Computed values

1. LuFClI (R3m): rVV10 volume 24.0 Å³/atom
2. SiSe2 (P-3m1): DFT (LDA) volume 20.5 Å³/atom; vs experiment: SiSe2 (Ibam): volume = 28.25 Å³/atom (diffraction)